DFT results

germanium(IV) sulfate (P-3, trigonal) / r²SCAN+D4 / energy cost of exfoliation per unit area (ΔE_exf): 12.2 meV Å⁻² / exfoliation energy E_exf (dispersion term omitted): 1.4 meV Å⁻²
ThSbTe (P4/nmm) / r²SCAN / width of the energy window where the principal components of Re ε differ in sign: 0.81 eV / C*_ab: 9 / lightness index L*: 65 / CIELAB a*: -2 / colour coordinate b*: -9 / smallest principal plasma frequency ħω_p: 1.17 eV
CsAuO2 (Cmcm) / r²SCAN / energy cost of O2 loss: 1.50 eV per molecule / weight fraction released as O2 in the first step: 4.4 %
CsSn2IBr4 (I4/mcm, tetragonal) / r²SCAN / electronic contribution to the dielectric constant from r2SCAN: 4.75
Cd2GeSiO6 (R3) / SevenNet-0 (machine-learned potential) / G_VRH: 46.81 GPa / polycrystalline Young's modulus (Hill): 127.3 GPa / elastic modulus C11: 286.2 GPa / elastic modulus C12: 136.9 GPa / elastic modulus C13: 85.36 GPa / elastic modulus C33: 210.2 GPa
ScCuS2 (P3m1) / GGA-PBEsol / average volume per atom: 17.6 Å3/atom; vs expt.: volume = 18.40 Å³/atom (diffraction)
Rb2C6H (R-3m) / GGA-PBE / net spin moment: 0.00 μB/atom
Zr3Sn (Pm-3n, cubic), cell parameters taken from Nb3Sn / r²SCAN / N(E) within ~0.2 eV of E_F: 1.111 states/eV per atom
ScAg2Al (Fm-3m, cubic) / PET-OMAD-S (machine-learned potential) / G_VRH: 29.19 GPa / polycrystalline Young's modulus (Hill): 79.60 GPa / elastic modulus C11: 112.9 GPa / elastic modulus C12: 89.22 GPa / elastic modulus C44: 52.50 GPa / VRH Poisson's ratio: 0.363
Ti2NbC2N (I4mm, tetragonal) / DFT-LDA / formation energy per atom: -1.25 eV per atom
HfMoO4(SeO3) (P3, trigonal) / r²SCAN / formation energy per atom: -2.19 eV per atom
La2CF (R-3m, rhombohedral) / r²SCAN / mass per unit volume: 5.74 g cm⁻³ / energy relative to competing phases: 22 meV/atom / cohesive energy: 5.74 eV per atom / DOS at E_F: 0.39 per eV per atom
rutile NiF2 (P42/mnm), -1.6% biaxial strain in the (001) plane / GGA-PBEsol / lowest optical phonon frequency at Γ (imaginary shown as negative): 52.98 1/cm
Gd3CuSi3 (Imm2) / r²SCAN / mass per unit volume: 6.99 g cm⁻³ / energy relative to competing phases: 7 meV/atom / cohesive energy: 5.05 eV per atom / DOS at E_F: 0.24 per eV per atom
AlB2-type HfB2 (P6/mmm) / r²SCAN+rVV10 / N(E) within ~0.2 eV of E_F: 0.095 states/eV per atom
Ge5Si (P3m1, trigonal), neutral silicon antisite on the germanium site (site 2 of 5), Ge-rich case, periodic cell with 24 atoms / SevenNet-0 (machine-learned potential) / formation energy E_f: -0.01 eV
Sb4SSe2Te3 (Cm, monoclinic), 2D slab, 1 layer thick / PBE+D3(BJ) / formation energy per atom: -0.15 eV per atom
cesium magnesium fluoride (P63/mmc, hexagonal) / HSE / calculated band gap: 8.95 eV
AgNiAsO4 (R-3, rhombohedral) / r²SCAN+U / net spin moment: 0.00 μB/atom
La2Ir2Zn (Immm, orthorhombic) / r²SCAN / average volume per atom: 22.0 Å3/atom
TbNi12B6 (R-3m, rhombohedral) / r²SCAN (remark: 4f moments left out) / net spin moment: 0.00 μB/atom
NaIn3Bi (P4mm, tetragonal) / r²SCAN+rVV10 / mass per unit volume: 7.20 g cm⁻³ / cohesive energy: 2.47 eV per atom / DOS at E_F: 0.39 per eV per atom
ZnAl2Se4 (Pm) / HSEsol / formation energy per atom: -0.93 eV per atom
LiMgBN2 (I-4m2, tetragonal) / r²SCAN / clamped-ion dielectric permittivity ε(∞): 3.00 / lowest optical phonon frequency ω_opt(Γ): 256 1/cm / frequency of the highest optical mode at the Γ point (LO–TO splitting included): 1864 1/cm
NbVB2O6 (R-3, rhombohedral) / the learned potential PET-OMATPES, at its own relaxed structure and not DFT's / equilibrium volume predicted by a machine-learned interatomic potential: 9.83 Å3/atom / formation energy from a machine learning potential at its own optimized geometries: -2.509 eV per atom / formation energy with respect to competing phases, with relaxations and energies from the same ML interatomic potential: 31 meV/atom
Li2PdPt (Pnma, orthorhombic), wavelength: 633, thickness: 10 / r²SCAN+rVV10 / smallest principal plasma frequency ħω_p: 3.18 eV / second-highest principal plasma energy divided by the highest: 0.90 / power reflection coefficient at 633 nm: 60 % / localised surface plasmon Q factor (−ε_1/ε_2) for 633 nm light: 0.90 / lightness index L*: 81 / CIELAB a*: 0.00
CsCu2I3 (Cmcm) / r²SCAN / mass per unit volume: 4.96 g cm⁻³ / energy relative to competing phases: 7 meV/atom / cohesive energy: 2.78 eV per atom; vs expt.: density = 5.01 g/cm³ (single crystal)
Ba3PCl3 (Pm-3m) / DD-RSH-CAM with spin-orbit coupling / calculated minimum direct energy gap less the fundamental gap with the dielectric-dependent range-separated hybrid DD-RSH-CAM: 0.00 eV
LuCoH6 (R-3m, rhombohedral) / r²SCAN / mass per unit volume: 7.15 g cm⁻³ / energy relative to competing phases: -10 meV/atom / cohesive energy: 3.24 eV per atom
thiocyanogen (C2, monoclinic) / rev-vdW-DF2 / formation energy per atom: 0.53 eV per atom
monoclinic scandium oxyfluoride (P21/c, monoclinic) / DD-r²SCANH / excess of the smallest direct bandgap over the fundamental bandgap at the DD-r2SCANH level: 0.14 eV
LuNbO4 (P21) / GGA-PBE (remark: doubtful: it includes the strain energy of another functional's geometry) / formation energy per atom: -3.04 eV per atom